Simulation summary

formula & symmetry & case & method & remark & result & lab value \\
\hline
Pb$_{5}$S$_{4}$Te & #156 & - & PBEsol & doubtful & mean electronic relative permittivity 10.09; long-wavelength refractive index (mean over directions) 3.177 & - \\
Sn$_{3}$GeO$_{8}$ & #71 & - & PBEsol & doubtful & mean electronic relative permittivity 4.726; long-wavelength refractive index (mean over directions) 2.174 & - \\
Sn$_{2}$SiN$_{4}$ & #11 & - & r2SCAN & - & mean electronic relative permittivity 5.135; long-wavelength refractive index (mean over directions) 2.266 & - \\
NaAuS2 & P4/mbm & - & PBEsol & doubtful & mean electronic relative permittivity 8.031; long-wavelength refractive index (mean over directions) 2.834 & - \\
chalcopyrite AgGaS$_{2}$ & - & +1.5% uniaxial strain along [001], other dimensions held & PBEsol & doubtful & mean electronic relative permittivity 7.652; long-wavelength refractive index (mean over directions) 2.766 & unstrained AgGaS2 (I-42d): electronic permittivity 5.7 (optical reflectivity); unstrained AgGaS2 (chalcopyrite, I-42d): refractive index 2.4 \\
K$_{2}$ScSbTe$_{3}$S & #6 & - & r²SCAN+D3(BJ)-ATM & - & mean electronic relative permittivity 8.318; long-wavelength refractive index (mean over directions) 2.884 & - \\
SrZn$_{2}$Cl$_{6}$ & #12 & - & r2SCAN & - & mean electronic relative permittivity 2.699; long-wavelength refractive index (mean over directions) 1.643 & - \\
Ca$_{2}$MgN$_{6}$C$_{6}$O$_{6}$ & #148 & - & r2SCAN & - & mean electronic relative permittivity 3.306; long-wavelength refractive index (mean over directions) 1.818; birefringence (extraordinary less ordinary index) -0.314 & - \\
K$_{2}$Ba$_{2}$BiSb & #115 & -2.25% biaxial strain in the (100) plane, other dimensions held & PBEsol & doubtful & mean electronic relative permittivity 6.562; long-wavelength refractive index (mean over directions) 2.562 & - \\
SiGe3O8 & P2 & - & PBEsol & - & mean electronic relative permittivity 4.288; long-wavelength refractive index (mean over directions) 2.071 & - \\
RbScC$_{2}$S$_{4}$O$_{2}$ & #2 & - & r²SCAN+D3(BJ)-ATM & - & mean electronic relative permittivity 4.404; long-wavelength refractive index (mean over directions) 2.099 & - \\
AlGa$_{3}$O$_{4}$ & #5 & - & r2SCAN & - & mean electronic relative permittivity 4.253; long-wavelength refractive index (mean over directions) 2.062 & - \\
AlInGa2O4F4 & Amm2 & - & PBEsol & - & mean electronic relative permittivity 3.157; long-wavelength refractive index (mean over directions) 1.777 & - \\
Ba2CN2Br2 & C2/m & - & PBEsol & - & mean electronic relative permittivity 3.505; long-wavelength refractive index (mean over directions) 1.872 & - \\
higher manganese silicide Mn$_{4}$Si$_{7}$ & - & +1.6% uniaxial strain along [001], other dimensions held & PBEsol & doubtful & mean electronic relative permittivity 27.00; long-wavelength refractive index (mean over directions) 5.196 & - \\